Calculated properties

formula & symmetry & case & method & remark & result & expt. \\
\hline
YbGeBr$_{4}$ & P2/m & - & r2SCAN+rVV10 & - & electric field gradient V$_{zz}$ at Ge -1.03 ×10²¹ V/m²; Ge-site field-gradient asymmetry parameter 0.82; Ge quadrupolar coupling magnitude 4.89 MHz; highest NQR transition frequency for Ge 0.769 MHz & - \\
Ru$_{3}$Ta & Imm2 & - & r²SCAN & - & volume-specific absorption cross-section σ$_{abs}$/V of a small sphere in H₂O (400–700 nm) 7.2 μm²/μm³; volume-specific absorption cross-section σ$_{abs}$/V of a small sphere in H₂O (700–1350 nm) 2.7 μm²/μm³ & - \\
K3Po2S & P-62m & - & r2SCAN+rVV10 & - & polonium 6p density of states at the Fermi energy per eV per polonium atom 1.19; sulfur 3p density of states at the Fermi energy per eV per sulfur atom 0.021 & - \\
Mg2NbN3 & C2/m & - & r2SCAN shifted to the HSE06 gap & - & calculated onset energy in excess of the band gap E$_{g}$ 1.00 eV; direct absorption edge (α = 10 μm⁻¹) 3.12 eV; α$_{direct}$ at λ = 589 nm 0.00 per μm; limiting efficiency of a 0.5-micrometre-thick solar cell based on the direct absorption spectrum 5.5 % & - \\
BaSiN2 & Cmce & at 600 K & r²SCAN & - & lattice thermal conductivity (k$_{L}$) 4.1 W/(m·K); κ$_{lat}$ without phonon-isotope scattering 4.2 W/(m·K); lattice thermal conductivity κ$_{L}$ for 100 nm grains 3.4 W/(m·K); phonon thermal diffusivity 1.7 mm²/s; ρc_v 2.42 MJ/(m³ K); heat-capacity-weighted anharmonic linewidth-to-frequency ratio in percent 2.6 & - \\
Pt$_{5}$Fe & C2/m & - & r²SCAN & - & DOS at the Fermi level (SOC included) 0.78 per eV per atom; cohesive energy E$_{c}$ including the spin-orbit interaction 5.23 eV/atom & - \\
Al$_{2}$Ba$_{3}$Si$_{2}$ & Immm & - & r²SCAN & - & average on-site force constant of Ba 51 N/m; average on-site force constant of Al 96 N/m; average on-site force constant of Si 76 N/m & - \\
cubic InP & F$\bar{4}$3m & O–vacancy complex (O$_\text{P}$–V$_\text{In}$) & HSE06 & O_P–v_In(+2) can rearrange into a lower defect; O_P–v_In can rearrange into a lower defect; the host may rearrange around O_P–v_In(+2); shallow levels aren't counted & q$_{max}$ (most positive stable charge) 2 e & - \\
Au$_{4}$NbMg$_{3}$ & P4/mmm & +1% biaxial strain in the (001) plane & MS-PBEl & - & calculated energy gap 0.00 eV & - \\
CuNa$_{2}$RbO$_{2}$ & I4mm & - & r²SCAN & - & electron DOS effective mass 0.70 mₑ; effective density of states at the conduction band edge at 300 K 1.5e+19 cm^-3; energy separation to the next conduction band 2.17 eV; effective mass (holes) 3.8 mₑ; hole DOS effective mass 12 mₑ; hole effective density of states (Nv) at 300 K 1.1e+21 cm^-3 & - \\
SiO2 & P6222 & - & HSE12s & - & calculated energy gap 7.86 eV & SiO2 (phase not stated): band gap = 8.95 eV \\
TaVMo & P4/nmm & - & GGA-PBEsol & - & lowest zone-center optical phonon frequency (negative if imaginary) 51.71 cm⁻¹ & - \\
Sn$_{2}$In$_{3}$PdBa$_{3}$ & P$\bar{6}$2m & - & r²SCAN & - & interband contribution to ε$_{2}$ at 0.5 eV 19; interband contribution to ε$_{2}$ at 0.75 eV 38; interband contribution to ε$_{2}$ at 1 eV 27; interband contribution to ε$_{2}$ at 1.25 eV 29; interband contribution to ε$_{2}$ at 1.5 eV 32; interband contribution to ε$_{2}$ at 2 eV 16 & - \\
La$_{6}$SiP$_{2}$S$_{3}$ & C2/m & - & r2SCAN+rVV10 & - & plasma energy 3.55 eV; RMS Fermi velocity 6.55 ×10⁵ m/s; ρλ 26.4 ×10⁻¹⁶ Ω m²; ω$_{p}$,min 3.50 eV; max. plasma freq. 3.66 eV; figure of merit ρλ along the optimal transport axis 25.8 ×10⁻¹⁶ Ω m² & - \\
L21 AlFe$_{2}$Ti & - & - & r²SCAN & doubtful: the run may have ended in a false, metastable or unconverged electronic or spin state & magnetic moment per atom 0.76 Bohr magnetons per atom & AlFe2Ti (phase not stated): saturation moment per atom = 0.0275 μB (4.2 K) \\
P(010) deposited on RuTe$_{2}$(110) & - & - & r2SCAN+rVV10 with HSE06 band edges & - & barrier height for holes going from P to RuTe$_{2}$ 0.855 eV; barrier height for electrons going from RuTe$_{2}$ to P 0.547 eV & - \\
AlMnW & I4mm & - & r²SCAN & - & E_above_hull 206 meV/atom; cohesive energy 4.94 eV/atom; D$_{calc}$ 10.93 g/cm³; ΔE$_{f}$ with SOC -0.002 eV/atom; cohesive energy E$_{c}$ including the spin-orbit interaction 4.81 eV/atom & - \\
PdPt3Ge2 & Pmc21 & - & HSE06 & - & calculated energy gap 0.00 eV & - \\
Ba$_{2}$CaB$_{2}$O$_{6}$ & R$\bar{3}$m & - & r²SCAN & - & electron mass m* in the basal (ab) plane 0.78 mₑ; effective mass of electrons along the crystallographic c axis 0.35 mₑ & - \\
In$_{3}$Au$_{4}$Sb$_{3}$ & P3m1 & - & r²SCAN & - & closest Au–In contact distance 2.78 Å; closest Au–Sb contact distance 2.80 Å & - \\
La2ZnPdO6 & P21/c & interstitial O & r2SCAN with HSE06 band edges & further charges may be stable & ε(2-/0) − E$_{v}$ 2.91 eV; E$_{c}$ − ε(2-/0) 0.03 eV & - \\
BiWO4F & C2/m & - & r²SCAN & - & phonon cut-off frequency ν$_{max}$ 994 cm⁻¹; highest longitudinal-optic mode frequency at the Brillouin zone centre 993 cm⁻¹; mean phonon frequency 319 cm⁻¹; Debye temperature from the mean phonon frequency 611 K; largest phonon band gap 326 cm⁻¹; zero-point energy 59.2 meV/atom & - \\
β-Si$_{3}$N$_{4}$ & - & Ge–O complex (Ge$_\text{Si}$–O$_\text{i}$) & HSE06 & the host may rearrange around Ge_Si–O_i(-2) & metastable ε(2-/1-) − E$_{v}$ 2.25 eV; metastable E$_{c}$ − ε(2-/1-) 3.52 eV & - \\
CdCaSrP$_{2}$ & Cmc2$_{1}$ & at 600 K & r2SCAN+rVV10 & - & lattice thermal conductivity (k$_{L}$) 1.4 W/(m·K); κ$_{lat}$ without phonon-isotope scattering 1.4 W/(m·K); lattice thermal conductivity κ$_{L}$ for 100 nm grains 1.1 W/(m·K); phonon thermal diffusivity 0.85 mm²/s; ρc_v 1.65 MJ/(m³ K); heat-capacity-weighted anharmonic linewidth-to-frequency ratio in percent 4.7 & - \\
β-NaFeO2-type GaLiS$_{2}$ & - & - & r2SCAN+rVV10 & - & cell volume per atom 19.8 A^3/atom & volume = 19.90 Å³/atom (diffraction) \\
Ga$_{2}$InAuSr & Imm2 & - & r²SCAN & - & volume-specific absorption cross-section σ$_{abs}$/V of a small sphere in H₂O (400–700 nm) 15 μm²/μm³; volume-specific absorption cross-section σ$_{abs}$/V of a small sphere in H₂O (700–1350 nm) 5.8 μm²/μm³ & - \\
Zn$_{2}$Au$_{2}$Ag & C2/m & - & r²SCAN & - & maximum ρλ over the transport axes 12.5 ×10⁻¹⁶ Ω m² & - \\
CsRh5Se8 & C2/m & - & r²SCAN & - & cell volume per atom 21.9 A^3/atom & - \\
Ba2La2Sb2O & I4/mmm & - & r2SCAN+rVV10 & - & electric field gradient V$_{zz}$ at O 4.44 ×10²¹ V/m²; O-site field-gradient asymmetry parameter 0.00; O quadrupolar coupling magnitude 2.75 MHz; highest NQR transition frequency for O 0.824 MHz & - \\
Zn$_{8}$Ag$_{3}$Sr$_{3}$ & Immm & - & r²SCAN & - & 44 component of the elastic stiffness tensor in Voigt notation 23.5 GPa; 55 component of the elastic stiffness tensor in Voigt notation 19.7 GPa; 66 component of the elastic stiffness tensor in Voigt notation 33.5 GPa & - \\
FePd2Te6 & C2/m & - & r2SCAN+rVV10 & - & Bader volume averaged over Fe sites 12.7 Å³; Bader volume averaged over Pd sites 18.1 Å³; Bader volume averaged over Te sites 28.7 Å³ & - \\
Ti$_{4}$C$_{3}$N & Pm$\bar{3}$m & - & r²SCAN & - & cell volume per atom 9.9 A^3/atom & - \\